First-principles data

| formula | symmetry | case | functional | remark | result | expt. |
|---|---|---|---|---|---|---|
| HgInVCl6 | C2, No. 5 | - | r2SCAN+U+rVV10 | - | E_f -1.2 eV per atom | - |
| Ba2ScBi2 | Ibam, No. 72 | - | r2SCAN+rVV10 | - | shear modulus 13.5 GPa; E 35.4 GPa; ν 0.32; density ρ 6.14 g/cc; bulk modulus 31.7 GPa; universal elastic anisotropy index 0.63 | - |
| Sn4GeS6 | Cc, No. 9 | - | r2SCAN+rVV10 | elastically unstable | C44 8.3 GPa; C55 6.1 GPa; C66 0.8 GPa; C15 -1.6 GPa; C25 4.3 GPa; C35 6.8 GPa | - |
| WMnIr2 | I4/mmm, No. 139 | - | DFT (r2SCAN) | - | Drude plasma energy ħΩ_p 4.56 eV; v_F,rms 4.21 ×10⁵ m/s; λ × ρ_0 10.8 ×10⁻¹⁶ Ω m²; plasma frequency along the direction where it is lowest 3.99 eV; maximum plasma frequency 4.82 eV; resistivity–mean free path product along the best axis 9.82 ×10⁻¹⁶ Ω m² | - |
| RbPt2S3 | R-3m, No. 166 | F replacing S (FS) | r2SCAN with HSE06 band edges | - | no. of unpaired e⁻ (charge +1) 0.00; no. of unpaired e⁻ (charge 0) 1; no. of unpaired e⁻ (charge -1) 0.00 | - |
| Sr2Cu2O5 | Pbam | - | DFT (r2SCAN) | - | solar absorptance α_s (opaque) 53 %; fraction of daylight transmitted by a 10-nm-thick film 44 %; bandwidth of hyperbolic dispersion 0.00 eV; absorptive part ε_2 of the interband dielectric function averaged from 800 to 2500 nm 18 | - |
| Hf2B | R-3m, No. 166 | - | DFT (r2SCAN) | - | magnetization M 0.0 Bohr magnetons per atom | - |
| Y2MgSnO6 | R3, No. 146 | recoil-free γ-ray resonance absorption by tin-119 | DFT (r2SCAN) | - | Sn isomer shift relative to CaSnO3 or SnO2 0.14 mm/s; ΔE_Q(Sn) -0.14 mm/s; zz component of the Sn electric-field-gradient tensor in its principal axis system 1.71 ×10²¹ V/m²; EFG asymmetry parameter η at the Sn site 0.00 | - |
| Y6PtSe3S2 | C2/m, No. 12 | - | DFT (r2SCAN) | - | C44 71.1 GPa; C55 38.9 GPa; C66 35.4 GPa; C15 15.4 GPa; C25 -9.7 GPa; C35 -6.4 GPa | - |
| HfTi2C | Cmmm, No. 65 | - | PET-OMAD-S (machine-learned potential) | without LO-TO splitting | ω_max(Γ) 658 cm⁻¹ | - |
| potassium germanide (KGe) | I41/acd, No. 142 | - | DFT (r2SCAN) | - | pressure derivative of the band gap 98.5 meV/GPa; calculated slope of E_g versus the natural logarithm of volume -1.73 eV; calculated derivative of the smallest direct gap with respect to ln V -1.96 eV; bulk modulus 17.5 GPa | - |
| amorphous Si0.5Y0.5O1.5N0.17 on a 4H-SiC substrate | - | - | r2SCAN with hybrid band edges | a learned potential made the glass | hole barrier from 4H-SiC into Si0.5Y0.5O1.5N0.17 1.762 eV | - |
| Ba5InBr5 | C2/m, No. 12 | - | r2SCAN+rVV10 | - | interband contribution to ε_2 at 0.5 eV 11; interband contribution to ε_2 at 0.75 eV 8.6; interband contribution to ε_2 at 1 eV 6.9; interband contribution to ε_2 at 1.25 eV 6.6; interband contribution to ε_2 at 1.5 eV 5.3; interband contribution to ε_2 at 2 eV 4.0 | - |
| SnGe4Si7 | Cm, No. 8 | -1% biaxial strain parallel to (010) | DFT (r2SCAN) | - | energy difference ΔE with respect to the unstrained lattice 2.809 meV/atom; mean in-plane normal stress in the tension-positive convention -2.043 GPa | - |
| silicon arsenide (SiAs) | R3m, No. 160 | - | rVV10 | - | elastic stiffness c33 35.52 GPa; elastic stiffness c44 10.37 GPa; ν_VRH 0.236 | - |
| LaY7O12 | C2/c, No. 15 | vacancy on the Y sublattice (VY), Wyckoff 4e, x = 0, y = 0.72, z = 0.25 | r2SCAN with HSE06 band edges | further charges may be stable | (3+/2+) thermodynamic transition level above the valence band edge 0.54 eV; (3+/2+) thermodynamic transition level below the conduction band edge 5.03 eV; (2+/+) thermodynamic transition level above the valence band edge 0.78 eV; (2+/+) thermodynamic transition level below the conduction band edge 4.79 eV; (+/0) thermodynamic transition level above the valence band edge 1.16 eV; (+/0) thermodynamic transition level below the conduction band edge 4.41 eV | - |
| rhombohedral KNbO3 | R3m | +1% biaxial strain in the (11-20) plane | PET-OMat-S (machine-learned potential) | - | energy difference ΔE with respect to the unstrained lattice 1.616 meV/atom; mean in-plane normal stress in the tension-positive convention 1.841 GPa | - |
| TbAl3(BO3)4 | R32 | - | DFT (r2SCAN) | - | highest polar longitudinal optical phonon frequency 1469 cm⁻¹ | - |
| Nb3S4 | P63/m, No. 176 | - | DFT (r2SCAN) | - | absorption cross section per unit volume of a small sphere in water from 400 to 700 nm 14 μm²/μm³; absorption cross section per unit volume of a small sphere in water from 700 to 1350 nm 4.3 μm²/μm³ | - |
| LaCrPuO6 | P-31c, No. 163 | - | r2SCAN shifted to the HSE06 gap | - | static refractive index n(0) 2.36; high-frequency dielectric constant 5.55; RI at 589 nm 3.09; static electronic birefringence 0.392; birefringence at 589 nm 1.065; direct optical absorption onset E_onset at 1 μm⁻¹ 2.07 eV | - |
| magnesium orthovanadate (Mg3V2O8) | R-3m, No. 166 | - | r2SCAN shifted to the HSE06 gap | - | n_o(589 nm) 2.06; n_c(589 nm) 1.96 | - |
| strontium zinc oxide (SrZnO2) | I-42d, No. 122 | - | DFT (r2SCAN) | - | average volume per atom 14 Å³ per atom | SrZnO2 (Pnma): volume 13.90 Å³/atom (diffraction) |
| ordered In0.6Al0.4As0.2Sb0.8 | R3m, No. 160 | - | hybrid DFT (HSE06) | - | average volume per atom 31 Å³ per atom | - |
| Hf3Au4In5 | P-43m, No. 215 | - | DFT (r2SCAN) | - | E_f -0.4 eV per atom | - |
| krypton (Kr) | P63/mmc, No. 194 | pressurized to 8 GPa | r2SCAN+D3(BJ) | - | electron band mass 0.35 m_0 | Kr (solid, Fm-3m) at ambient pressure: electron mass 0.5 m_e (from Wannier series of methyl iodide impurity, impurity absorption spectra) |
| La3Co7Zn2 | R-3m, No. 166 | - | DFT (r2SCAN) | - | incompressibility 90 GPa | - |
| ordered CaZn0.5Cd0.5As0.5P0.5 | Pm, No. 6 | - | hybrid DFT (HSE06) | - | average volume per atom 24 Å³ per atom | - |
| Ca2SiO3Cl2 | I4/m | - | DFT (r2SCAN) | - | electron–LO-phonon coupling constant α_e 2.95; polaron binding energy for electrons 142 meV; polaronic electron mass 0.90 m_0; Fröhlich coupling constant α for holes 9.49; mean polar LO phonon energy 46 meV | - |
| MgAs3P | Pc | - | DFT (PBEsol) | - | S-wave velocity of the polycrystalline material 2.586 km/s; Debye temperature derived from elastic moduli 305.2 K | - |
| ordered ZnTe0.8S0.2 | Imm2, No. 44 | temperature: 300 K | r2SCAN+rVV10 | - | phonon frequency at 50% of cumulative κ_lat (grain size 100 nm) 46 cm⁻¹; phonon frequency at 90% of cumulative κ_lat (grain size 100 nm) 93 cm⁻¹ | - |
| La3In2 | Immm, No. 71 | (010) slab, thickness t = 3.7 Å | DFT (r2SCAN) | - | surface energy 1.1 J m⁻² | - |
| RhPt12Sn3 | P4/mmm | - | DFT (r2SCAN) | - | closest Pt–Pt contact distance 2.78 Å; closest Rh–Pt contact distance 2.78 Å; closest Pt–Sn contact distance 2.82 Å | - |